DFT results

When monoclinic BiCoGaO6 (space group No. 4) is calculated with r2SCAN+U+rVV10, the volume per atom is 13 Å³/atom.

We ran r2SCAN on tetragonal Y4B3 (space group No. 139) and found that its volume per atom is 21 Å³/atom.

We ran r2SCAN on HfVGa (space group Imma) and found that its volume per atom is 17 Å³/atom.

We ran r2SCAN on tetragonal MgIn (space group No. 141) and found that its volume per atom is 23 Å³/atom. Measurements on MgIn (P4/mmm) find a volume of 23.03 Å³/atom (diffraction).